Simulation summary

With r²SCAN+rVV10, we obtain for AuAsSe [Pca21] an energy of formation of -0.09 eV per atom.

With r²SCAN, we obtain for ScAu2In2 [Pmmn] an energy of formation of -0.57 eV per atom.

With N12, we obtain for ScNbB2 [Amm2] an energy of formation of -0.75 eV per atom.

With r²SCAN, we obtain for MnRh4Al5 [P4/mmm] an energy of formation of -0.98 eV per atom.

Calculations on Ba4Tb8Rh12Ir11 [P2/m] with r²SCAN yield an energy of formation of -0.64 eV per atom.

Calculations on AuTi2Ta(PO4)6 [R3] with r²SCANh yield an energy of formation of -2.38 eV per atom.

Calculations on C6H4BClF3PO2 [C2/c] with rVV10 yield an energy of formation of -0.77 eV per atom.

Calculations on Pt2PdNi3 [P3m1] with WC (remark: doubtful: it includes the strain energy of another functional's geometry) yield an energy of formation of 0.04 eV per atom.

With RPA@r²SCAN, we obtain for V2AlC [R3m] an energy of formation of -0.52 eV per atom. Experiment gives V2AlC (P63/mmc) a formation enthalpy of -188.3 kJ/mol (298 K, from measured equilibrium temperature).

Calculations on LuCrO4 [I41/amd] with HSE (remark: doubtful: it includes the strain energy of another functional's geometry) yield an energy of formation of -2.54 eV per atom.

With r²SCAN+rVV10, we obtain for InSiAsSe [R3m] an energy of formation of -0.30 eV per atom.

Calculations on ScMg3TiSb4 [C2/c] (no spin) with r²SCAN+rVV10 yield an energy of formation of -0.50 eV per atom.

With DFT-LDA, we obtain for Sc2O3 [Pbca] (remark: doubtful: it includes the strain energy of another functional's geometry) an energy of formation of -4.02 eV per atom. Experiment gives Sc2O3 (Ia-3) a formation enthalpy of -455.6 kcal/mol (298 K).

Calculations on La2PoTe3 [P-4m2] with r²SCAN+rVV10 yield an energy of formation of -1.58 eV per atom.

Calculations on Hf2O [P-3m1] with r²SCAN yield an energy of formation of -1.92 eV per atom.

With AM05, we obtain for titanium orthosilicate (TiSiO4) [Cmmm] an energy of formation of -2.94 eV per atom.

Calculations on ScTaS4 [P2/m] with DFT-LDA (remark: doubtful: it includes the strain energy of another functional's geometry) yield an energy of formation of -1.44 eV per atom.

Calculations on Y2In2Se5 [P-3m1] with r²SCAN+rVV10 yield an energy of formation of -1.38 eV per atom.

Calculations on Sr3Au3Zn8 [Immm] with r²SCAN yield an energy of formation of -0.38 eV per atom.

Calculations on Y3CdN [P4/mmm] with GGA-PBEsol yield an energy of formation of -0.82 eV per atom.

With r²SCAN, we obtain for LaPdAu2 [Pmmn] an energy of formation of -0.74 eV per atom.

With r²SCAN, we obtain for La2PdCuSi4 [Amm2] an energy of formation of -0.78 eV per atom.

With r²SCAN, we obtain for Ba2PoO5 [C2/c] an energy of formation of -2.02 eV per atom.

With r²SCANh, we obtain for MnIn15Sb8P8 [C2] an energy of formation of -0.30 eV per atom.